DFT results

Within r2SCAN meta-GGA, the lutetium scandium nitride LuSc2N2 (P-3m1, no. 164) is found to have a r2SCAN electron-phonon resistivity at 300 K in the lowest-resistivity direction of 14.74 μΩ cm, a maximum-to-minimum directional resistivity ratio from the r²SCAN functional of 5.65, an electron-phonon resistivity at 77 K in the Ziman approximation of 1.34 μΩ cm, a r2SCAN phonon-limited TCR at 300 K of 0.456 % per K, a Drude relaxation time at 300 K (r2SCAN) of 21.5 fs and a r2SCAN plasma frequency of 3.35 eV.

Within r2SCAN meta-GGA, rock-salt HfN (Fm-3m, no. 225) is found to have a r2SCAN electron-phonon resistivity at 300 K in the lowest-resistivity direction of 15.64 μΩ cm, a maximum-to-minimum directional resistivity ratio from the r²SCAN functional of 1.00, a phonon-limited resistivity at 77 K from the Ziman formula (r2SCAN) of 2.25 μΩ cm, a r2SCAN phonon-limited TCR at 300 K of 0.399 % per K, a Drude relaxation time at 300 K (r2SCAN) of 3.6 fs and a r2SCAN plasma frequency of 9.32 eV. Measurements on HfN (Fm-3m) find a plasma energy of 8.09 eV (film, 295 K, Drude-Lorentz fit to published optical spectra).